Calculated properties

compound	symmetry	method	remark	result	experiment
Rb3PaU3Se8	R-3m, No. 166	r²SCAN+rVV10	-	energy above the hull (EAH) 10 meV/atom; E_coh per atom 4.89 eV atom⁻¹; ρ 6.02 g/cm^3	-
Cs2KI3	P-3m1, No. 164	r²SCAN+rVV10	-	energy above the hull (EAH) 34 meV/atom; E_coh per atom 2.87 eV atom⁻¹; ρ 3.67 g/cm^3; ΔH_f (incl. SOC) -1.719 eV atom⁻¹	-
K2Hg2CdTe4	C2/m, No. 12	r²SCAN+rVV10	-	energy above the hull (EAH) 47 meV/atom; E_coh per atom 2.24 eV atom⁻¹; ρ 6.14 g/cm^3; ΔH_f (incl. SOC) -0.613 eV atom⁻¹	-
C16H20CuN4O6	P-1, No. 2	r²SCAN+rVV10	-	energy above the hull (EAH) 182 meV/atom; E_coh per atom 4.81 eV atom⁻¹; ρ 1.70 g/cm^3	-
Tl3SmBi2Se6	C2/m, No. 12	r²SCAN+rVV10	4f levels left out	energy above the hull (EAH) 3 meV/atom; ρ 7.75 g/cm^3; ΔH_f (incl. SOC) -0.798 eV atom⁻¹	-
C16H20O2S	P-1, No. 2	r²SCAN+rVV10	-	energy above the hull (EAH) 152 meV/atom; E_coh per atom 4.73 eV atom⁻¹; ρ 1.35 g/cm^3	-
Tl4HgI6	P4/mnc	r²SCAN+rVV10	-	energy above the hull (EAH) 0.0 meV/atom; E_coh per atom 2.36 eV atom⁻¹; ρ 7.32 g/cm^3; ΔH_f (incl. SOC) -0.575 eV atom⁻¹	-
TlV(SO4)2	P-3	r²SCAN+U	-	energy above the hull (EAH) 0.0 meV/atom; ρ 4.37 g/cm^3; ΔH_f (incl. SOC) -1.764 eV atom⁻¹	-
C18H26N2O14S2	P-1, No. 2	r²SCAN+rVV10	-	energy above the hull (EAH) 155 meV/atom; E_coh per atom 4.68 eV atom⁻¹; ρ 1.69 g/cm^3	-
UHBrCl	R3m, No. 160	r²SCAN+rVV10	-	energy above the hull (EAH) 10 meV/atom; E_coh per atom 4.32 eV atom⁻¹; ρ 6.48 g/cm^3; ΔH_f (incl. SOC) -1.503 eV atom⁻¹	-
C14H18CdO12S2	P-1, No. 2	r²SCAN+rVV10	-	energy above the hull (EAH) 162 meV/atom; E_coh per atom 4.69 eV atom⁻¹; ρ 2.11 g/cm^3	-
Li5Mn3O8	P1	r²SCAN+U	-	energy above the hull (EAH) 30 meV/atom; ρ 4.00 g/cm^3	-
NaTl2AgSe2	Ibam, No. 72	r²SCAN+rVV10	-	energy above the hull (EAH) 43 meV/atom; E_coh per atom 2.94 eV atom⁻¹; ρ 7.40 g/cm^3; ΔH_f (incl. SOC) -0.493 eV atom⁻¹	-
K3U2ZrO9	P3m1	r²SCAN+U	-	energy above the hull (EAH) 5 meV/atom; ρ 6.05 g/cm^3	-
Li4RhSbO6	C2, No. 5	r²SCAN	-	energy above the hull (EAH) 0.0 meV/atom; E_coh per atom 4.46 eV atom⁻¹; ρ 5.16 g/cm^3; ΔH_f (incl. SOC) -1.848 eV atom⁻¹	-
K2Mg(H2P2O7)2·2H2O	P-1, No. 2	r²SCAN	-	energy above the hull (EAH) 0.0 meV/atom; E_coh per atom 4.60 eV atom⁻¹; ρ 2.28 g/cm^3	KMg0.5(H2P2O7)(H2O) (alloy, triclinic, P-1): density = 2.257 g/cm³ (X-ray density)
TlMgAsI6	P312, No. 149	r²SCAN+rVV10	-	energy above the hull (EAH) 49 meV/atom; E_coh per atom 2.38 eV atom⁻¹; ρ 5.00 g/cm^3; ΔH_f (incl. SOC) -0.583 eV atom⁻¹	-
KTlOsCl6	C2, No. 5	r²SCAN+rVV10	-	energy above the hull (EAH) 83 meV/atom; E_coh per atom 3.35 eV atom⁻¹; ρ 4.15 g/cm^3; ΔH_f (incl. SOC) -1.149 eV atom⁻¹	-
Li3Sc3ZrSe8	R-3m	r²SCAN	-	energy above the hull (EAH) 4 meV/atom; E_coh per atom 4.62 eV atom⁻¹; ρ 4.41 g/cm^3	-
RbAu2F7	C2/c, No. 15	r²SCAN	-	energy above the hull (EAH) 2 meV/atom; E_coh per atom 3.01 eV atom⁻¹; ρ 5.82 g/cm^3; ΔH_f (incl. SOC) -1.654 eV atom⁻¹	-
Mg2FeO3	P-1, No. 2	r²SCAN+U	-	energy above the hull (EAH) 16 meV/atom; ρ 4.39 g/cm^3	-
orthorhombic BiF3	-	r²SCAN	-	energy above the hull (EAH) 21 meV/atom; E_coh per atom 3.82 eV atom⁻¹; ρ 8.32 g/cm^3; ΔH_f (incl. SOC) -2.436 eV atom⁻¹	formation enthalpy = -899.6 kJ/mol, or -2.331 eV/atom (solution calorimetry); BiF3 (cubic, Fm-3m): density = 8.3 g/cm³ (298 K); BiF3 (phase not stated): cohesive energy = 3.47 eV per atom (heats of formation)
CrH2F2	C2/m, No. 12	r²SCAN+U+rVV10	-	energy above the hull (EAH) 78 meV/atom; ρ 2.56 g/cm^3	-
Ir4Ge5	P-4c2, No. 116	r²SCAN	-	energy above the hull (EAH) 0.0 meV/atom; E_coh per atom 5.68 eV atom⁻¹; ρ 12.85 g/cm^3; ΔH_f (incl. SOC) -0.330 eV atom⁻¹	-
NdTb3S6	P2_1/m, No. 11	r²SCAN	4f levels left out	energy above the hull (EAH) 0.0 meV/atom; ρ 5.64 g/cm^3	-
Ba2BiGa11O20	Cm, No. 8	r²SCAN	-	energy above the hull (EAH) 7 meV/atom; E_coh per atom 4.96 eV atom⁻¹; ρ 5.82 g/cm^3; ΔH_f (incl. SOC) -2.174 eV atom⁻¹	-
GdCl2	R3m, No. 160	r²SCAN+rVV10	-	energy above the hull (EAH) 0.0 meV/atom; E_coh per atom 4.73 eV atom⁻¹; ρ 4.86 g/cm^3	-
Ca2LaPaBi4	P2/m	r²SCAN+rVV10	-	energy above the hull (EAH) 22 meV/atom; E_coh per atom 4.11 eV atom⁻¹; ρ 7.90 g/cm^3; ΔH_f (incl. SOC) -0.910 eV atom⁻¹	-
Mn2CrV3(PO4)6	P1, No. 1	r²SCAN+U	-	energy above the hull (EAH) 1 meV/atom; ρ 3.37 g/cm^3	-
Rb2LiGaAs2	Ibam, No. 72	r²SCAN+rVV10	-	energy above the hull (EAH) 0.0 meV/atom; E_coh per atom 2.77 eV atom⁻¹; ρ 4.15 g/cm^3	-
TlCaPuBr6	P-31c, No. 163	r²SCAN+rVV10	-	energy above the hull (EAH) 45 meV/atom; E_coh per atom 3.72 eV atom⁻¹; ρ 4.89 g/cm^3; ΔH_f (incl. SOC) -1.780 eV atom⁻¹	-
MgCd2Cl6	C2/m, No. 12	r²SCAN+rVV10	-	energy above the hull (EAH) 7 meV/atom; E_coh per atom 3.06 eV atom⁻¹; ρ 3.56 g/cm^3	-